DFT results

AM05 gives 4H-gold in No. 194 (initial space group P63/mmc) an atomic volume of 17 A^3/atom. As measured, Au (Fm-3m) has a volume of 16.96 Å³/atom (diffraction).
PET-OMat (a learned potential that was trained on PBE), at its own relaxed structure and not DFT's gives orthorhombic GeS in Pnma an atomic volume of 22 A^3/atom. When it is measured, the volume is 20.54 Å³/atom (diffraction).
DFT-r2SCAN predicts that Ti2CuBi3 in No. 115 has an atomic volume of 22 A^3/atom.
r2SCAN+rVV10 gives AgZr2Se4 in No. 227 an atomic volume of 25 A^3/atom.
DFT-r2SCAN predicts that Y6PtAu5 in No. 71 has an atomic volume of 23 A^3/atom.
DFT (LDA) predicts that GaAl5P4As2 in No. 8 (biaxially strained by +2% in the (001) plane) has an atomic volume of 21 A^3/atom.
PET-OMAD-S (machine-learned potential) predicts that ordered Cs2Mg0.5Cd0.5Sn in No. 12 (C2/m-type order, 33% pairs of dissimilar atoms) has an atomic volume of 44 A^3/atom.
DFT-r2SCAN predicts that Y2CoRu in No. 225 has an atomic volume of 20 A^3/atom.
DFT-r2SCAN predicts that Sc4Au3Cu in P4/mmm (+0.75% biaxial strain in the (001) plane) has an atomic volume of 19 A^3/atom.
DFT-r2SCAN predicts that Fe2Pt in No. 12 has an atomic volume of 13 A^3/atom.
DFT-r2SCAN gives IrAl5 in I4/mcm an atomic volume of 17 A^3/atom.
SevenNet-l3i5 (machine-learned potential) predicts that Al2PAsO8 in No. 65 has an atomic volume of 9 A^3/atom.
DFT-r2SCAN gives Nb4GaC2 in No. 194 an atomic volume of 14 A^3/atom.
DFT-r2SCAN predicts that Ca2MnS3 in No. 62 has an atomic volume of 22 A^3/atom.
DFT-r2SCAN gives LaWN3 in Cmcm an atomic volume of 15 A^3/atom.
r2SCAN+U gives LiNbO3-type zinc metatitanate an atomic volume of 10 A^3/atom.
rVV10 predicts that LaYAuPd in F-43m has an atomic volume of 25 A^3/atom.
r2SCAN+rVV10 predicts that AgCdGaS3 in No. 8 has an atomic volume of 22 A^3/atom.
DFT-r2SCAN gives FePd4Zn in P4/mmm an atomic volume of 14 A^3/atom.
DFT-PBEsol predicts that Pd2In3 in No. 164 (biaxially strained by +1.2% in the (0001) plane) has an atomic volume of 20 A^3/atom.
r2SCAN+D3(BJ) gives C6H8N3O5Re in No. 2 an atomic volume of 10 A^3/atom. Measurements on it find a volume of 10.56 Å³/atom (292 K, diffraction).
DFT-r2SCAN predicts that Mg4AgAu2 in No. 166 has an atomic volume of 19 A^3/atom.
DFT-PBEsol predicts that RbPrSe2 in No. 166 (1.5 GPa) has an atomic volume of 30 A^3/atom. As measured, RbPrSe2 (R-3m) at ambient pressure has a volume of 32.34 Å³/atom (153 K, diffraction).
r2SCAN+rVV10 predicts that Rb3SmTm2Te6 in No. 12 has an atomic volume of 36 A^3/atom.
r2SCAN+rVV10 predicts that C16H16N2O5S in No. 4 has an atomic volume of 9 A^3/atom.
MACE-MPA-0 (machine-learned potential) gives NbPt3 in No. 221 (uniaxially strained by +1.5% along [001]) an atomic volume of 16 A^3/atom. Experimentally, unstrained NbPt3 (P21/m) has a volume of 15.35 Å³/atom (diffraction).
DFT-r2SCAN predicts that SrPt4ZnSb in No. 148 has an atomic volume of 19 A^3/atom.
DFT-r2SCAN predicts that MoRu3P2 in No. 26 has an atomic volume of 13 A^3/atom.
PET-OMat-S (machine-learned potential) gives TaCu3 in No. 187 an atomic volume of 14 A^3/atom.
PET-MAD-S 1.6+D3(BJ) (machine-learned potential) predicts that Sr2CuO2Cl in R-3m has an atomic volume of 21 A^3/atom. As measured, Sr2CuO2Cl (P3121) has a volume of 21.34 Å³/atom (diffraction).
DFT-r2SCAN predicts that SrMg2Cu in No. 63 has an atomic volume of 25 A^3/atom.
PET-MAD-S 1.6 (machine-learned potential) gives LaY2In in P4/mmm an atomic volume of 31 A^3/atom.